{"formula": "3R-ScCuO2", "xc": "DFT (PBEsol)", "lowest zone-center optical phonon frequency (negative if imaginary) [cm⁻¹]": 134.7, "κ_lat ⊥ c at 300 K [W/(m K)]": 14.46}
{"formula": "NbRuPd2", "sg": "P4/mmm, no. 123", "xc": "r2SCAN meta-GGA", "calculated density [g cm⁻³]": 11.24, "cohesive energy E_c [eV atom⁻¹]": 5.59, "D(E_F) [per eV per atom]": 0.66}
{"formula": "CaCu5-type GdCo5", "xc": "r2SCAN meta-GGA", "largest site-resolved magnetic moment [Bohr magnetons]": 7.30, "net magnetization [T]": 0.10, "spin polarization ratio at the Fermi energy (absolute value) [%]": 80, "ferromagnetic stabilization energy relative to the lowest competing magnetic order [meV per magnetic atom]": -63, "observed": "saturation magnetisation = 0.363 T (CaCu5 type)"}
{"formula": "NaBePdBr5", "sg": "Pm, no. 6", "xc": "r2SCAN+rVV10", "static dielectric constant": 5.6}
{"formula": "KZn4As3", "sg": "R-3m", "xc": "r2SCAN+rVV10", "magnetic moment per atom [μ_B/atom]": 0.00}
{"formula": "YOs2Si2", "sg": "I4/mmm, no. 139", "xc": "r2SCAN meta-GGA", "ΔE_f [eV atom⁻¹]": -0.78}
{"formula": "fluorite-type cobalt disilicide", "case": "pressurized to 15 GPa", "xc": "DFT (PBE)", "volume [Å3/atom]": 11.9, "observed": "CoSi2 (Fm-3m) at ambient pressure: volume = 12.87 Å³/atom (diffraction)"}
{"formula": "TbNi2Pb", "sg": "Fm-3m, no. 225", "xc": "r2SCAN meta-GGA", "calculated density [g cm⁻³]": 11.52, "energy relative to the most stable decomposition products [meV/atom]": 156, "D(E_F) [per eV per atom]": 0.72}
{"formula": "potassium tetrabromoplatinate", "sg": "P4/mmm, no. 123", "xc": "r2SCAN+rVV10", "DOS effective mass of electrons m_de [mₑ]": 1.00, "effective electron mass m_n* in the direction of lowest mass [mₑ]": 0.49, "electron effective mass in the heaviest direction [mₑ]": 4.71, "splitting between the lowest and next conduction bands at the conduction band minimum [eV]": 4.09, "hole DOS mass [mₑ]": 6.84, "smallest principal effective mass of holes [mₑ]": 1.98}
{"formula": "Ra4Cu3TeO12", "sg": "C2/m, no. 12", "xc": "r2SCAN meta-GGA", "ΔE_f [eV atom⁻¹]": -1.69}
{"formula": "Fr2Pb2O3", "sg": "I213, no. 199", "xc": "r2SCAN+rVV10", "calculated density [g cm⁻³]": 7.90, "energy relative to the most stable decomposition products [meV/atom]": -45}
{"formula": "monoclinic sodium antimony disulfide", "sg": "C2/c, no. 15", "xc": "r2SCAN+rVV10", "magnetic moment per atom [μ_B/atom]": 0.00}
{"formula": "rock-salt CaO", "sg": "Fm-3m", "case": "-0.8% uniaxial strain along [111]", "xc": "rigid-ion Morse (force field)", "elastic strain energy [meV/atom]": 0.327, "applied uniaxial stress (σ > 0 for tension) [GPa]": -0.953}
{"formula": "NbN", "sg": "P63mc", "xc": "DFT (PBEsol)", "bulk modulus [GPa]": 243, "observed": "NbN (hexagonal epsilon-NbN, P63/mmc): bulk modulus = 373.3 GPa (ceramic, 300 K, ultrasonic interferometry)"}
{"formula": "NaBaAs", "sg": "P-62m, no. 189", "xc": "r2SCAN+rVV10", "volume [Å3/atom]": 29.8}
{"formula": "Rb3Ag3Sb2", "sg": "R-3m, no. 166", "xc": "r2SCAN meta-GGA", "volume [Å3/atom]": 34.0}
{"formula": "LiPN2", "sg": "I-42d", "case": "-1% uniaxial strain along [100]", "xc": "DFT (PBEsol)", "bulk modulus [GPa]": 141}
{"formula": "strontium bromide iodide", "sg": "Pnma, no. 62", "case": "temperature: 300", "xc": "Boltzmann equation in PET-MAD, on a structure that the potential relaxed and DFT didn't", "relative coherence contribution to the lattice thermal conductivity at 300 K (BTE, machine-learned potential) [%]": 21, "fractional four-phonon scattering rate Γ_4/Γ_tot of heat-carrying phonons at 300 K from the Boltzmann transport equation (BTE) using an ML interatomic potential [%]": 11, "Λ at κ_cum/κ_L = 0.5 (MLP-based phonon BTE, 300 K) [nm]": 5.3}
{"formula": "Ca2Mn2CoSi3", "sg": "P4/nmm", "xc": "r2SCAN meta-GGA", "largest site-resolved magnetic moment [Bohr magnetons]": 3.54, "net magnetization [T]": 0.03, "spin polarization ratio at the Fermi energy (absolute value) [%]": 13, "ferromagnetic stabilization energy relative to the lowest competing magnetic order [meV per magnetic atom]": -220}
{"formula": "RbLuHf2O6", "sg": "P21/m", "xc": "r2SCAN+rVV10", "calculated density [g cm⁻³]": 9.03, "energy relative to the most stable decomposition products [meV/atom]": 95, "cohesive energy E_c [eV atom⁻¹]": 7.06}
{"formula": "CaMg3VO5", "sg": "R3m, no. 160", "xc": "r2SCAN meta-GGA", "magnetic moment per atom [μ_B/atom]": 0.00}
{"formula": "α-vanadium(V) oxide", "case": "2D sheet, 1 monolayer", "xc": "r2SCAN+rVV10", "cleavage energy [J/m^2]": 0.47}
{"formula": "PaOs2Si2", "sg": "I4/mmm", "xc": "r2SCAN meta-GGA", "ΔE_f [eV atom⁻¹]": -0.76}
{"formula": "Li4I3Br", "sg": "Pm-3m, no. 221", "xc": "DFT-LDA", "bulk modulus [GPa]": 27}
{"formula": "WC-type HfS", "sg": "P-6m2", "xc": "r2SCAN meta-GGA", "Q_LSP (−ε′/ε″) at 633 nm": 0.00, "633 nm reflectivity [%]": 51, "light transmittance τ_v of a layer of thickness 10 nm under daylight illumination [%]": 23, "reflectivity difference ΔR between polarisations at λ = 633 nm [points]": 5, "average interband ε_2 from 800 to 2500 nm": 14.4, "⟨σ_abs⟩/V over the 700–1350 nm band for a small sphere in H₂O [μm² per μm³]": 2.9}
{"formula": "NbSeCl", "sg": "P63mc", "xc": "r2SCAN+rVV10", "calculated density [g cm⁻³]": 5.47, "energy relative to the most stable decomposition products [meV/atom]": 16, "cohesive energy E_c [eV atom⁻¹]": 4.89}
{"formula": "γ-magnesium orthogermanate", "case": "+2.25% biaxial strain parallel to (001)", "xc": "r2SCAN meta-GGA", "CBM effective mass [mₑ]": 0.34}
{"formula": "LaScSb", "sg": "I4/mmm, no. 139", "xc": "DFT (PBEsol)", "remark": "the magnetic order is undecided", "largest site-resolved magnetic moment [Bohr magnetons]": 0.25, "net magnetization [T]": 0.06, "spin polarization ratio at the Fermi energy (absolute value) [%]": 17, "ferromagnetic stabilization energy relative to the lowest competing magnetic order [meV per magnetic atom]": 0.0}
{"formula": "LiTiAu2Sn2", "sg": "I-42d, no. 122", "xc": "r2SCAN meta-GGA", "calculated density [g cm⁻³]": 9.04, "energy relative to the most stable decomposition products [meV/atom]": -20, "cohesive energy E_c [eV atom⁻¹]": 3.70, "D(E_F) [per eV per atom]": 0.62}
{"formula": "Zr3Ta2Ir3N", "sg": "P63/mcm, no. 193", "xc": "r2SCAN meta-GGA", "volume [Å3/atom]": 16.4}
{"formula": "PtGa4", "sg": "Im-3m, no. 229", "xc": "r2SCAN meta-GGA", "magnetic moment per atom [μ_B/atom]": 0.00}
{"formula": "TiAu2Zn", "sg": "P4/mmm, no. 123", "xc": "r2SCAN meta-GGA", "calculated density [g cm⁻³]": 12.61, "cohesive energy E_c [eV atom⁻¹]": 3.53, "D(E_F) [per eV per atom]": 0.419}